Within PBEsol, CdGaAsS (R3m) is found to have an entropy at 298.15 K of 137.12 J/(mol K).

Within PET-OMAD-S (machine-learned potential), YScSb2 (R-3m) is found to have an entropy at 298.15 K of 150.40 J/(mol K).

Within PET-OMAD-S (machine-learned potential), alpha-B (R-3m) (at 5 GPa) is found to have an entropy at 298.15 K of 5.065 J/(mol K). In the lab, B (β, R-3m) at ambient pressure shows a standard entropy of 5.86 J/(mol K) (298.15 K).

Within PBEsol, delafossite AgAlO2 (R-3m) is found to have an entropy at 298.15 K of 71.12 J/(mol K).

Within PET-OMAD-S (machine-learned potential), ScInN2 (I4_1/amd) is found to have an entropy at 298.15 K of 82.20 J/(mol K).

Within PBEsol, Cd2STe (P3m1) is found to have an entropy at 298.15 K of 170.68 J/(mol K).

HfZrB2 (P4/mmm) was studied in PBEsol, where its entropy at 298.15 K equals 86.32 J/(mol K).

TiRuNiAl (P4mm) was studied in PET-OMAD-S (machine-learned potential), where its entropy at 298.15 K equals 105.36 J/(mol K).

InSiCN (P3m1) was studied in r2SCAN, where its entropy at 298.15 K equals 59.92 J/(mol K).

Within PBEsol, TiAl (P63/mmc) is found to have an entropy at 298.15 K of 54.60 J/(mol K). In the lab, TiAl (P4/mmm) shows a standard entropy of 52.3 J/(mol K) (298 K).

MgAs2O6 (P-31m) was studied in PET-OMAD-S (machine-learned potential), where its entropy at 298.15 K equals 129.87 J/(mol K).

Y2O2Te (I4/mmm) was studied in PET-OMAD-S (machine-learned potential), where its entropy at 298.15 K equals 132.45 J/(mol K).

Within PBEsol, AgCu2Al (P-6m2) is found to have an entropy at 298.15 K of 136.40 J/(mol K).

SrMg2Bi2 (P-3m1) was studied in r2SCAN, where its entropy at 298.15 K equals 206.15 J/(mol K).

Within r2SCAN, Ba2SrS3 (P-3m1) is found to have an entropy at 298.15 K of 226.02 J/(mol K).

alpha-quartz SiO2 (P3221) (at 4.5 GPa) was studied in PET-OMAD-S (machine-learned potential), where its entropy at 298.15 K equals 41.85 J/(mol K). In experiments on SiO2 (α-quartz, P3121) at ambient pressure, the standard entropy is 41.5 J/(mol K) (298.15 K).

Sc2AlN3 (P-3m1) was studied in PET-OMAD-S (machine-learned potential), where its entropy at 298.15 K equals 85.44 J/(mol K).

MgSiN2 (P3m1) was studied in PET-OMAD-S (machine-learned potential), where its entropy at 298.15 K equals 48.00 J/(mol K).

Within PBEsol, PtIr2 (P-3m1) is found to have an entropy at 298.15 K of 111.63 J/(mol K).

BaAg2Se2 (I4/mmm) was studied in PET-OMAD-S (machine-learned potential), where its entropy at 298.15 K equals 242.70 J/(mol K).

SrAl2C2 (P-3m1) was studied in r2SCAN, where its entropy at 298.15 K equals 83.85 J/(mol K).

Within PBEsol, CuAlSe2 (P4_2/m) is found to have an entropy at 298.15 K of 156.04 J/(mol K).

SrO (P6_3/mmc) (initial symmetry P63/mmc) was studied in PET-OMAD-S (machine-learned potential), where its entropy at 298.15 K equals 54.44 J/(mol K). Measurements on SrO (Fm-3m) find a standard entropy of 54.4 J/(mol K) (298.15 K, evaluated compilation).

BaAg2Te2 (I4/mmm) was studied in PET-OMAD-S (machine-learned potential), where its entropy at 298.15 K equals 258.95 J/(mol K).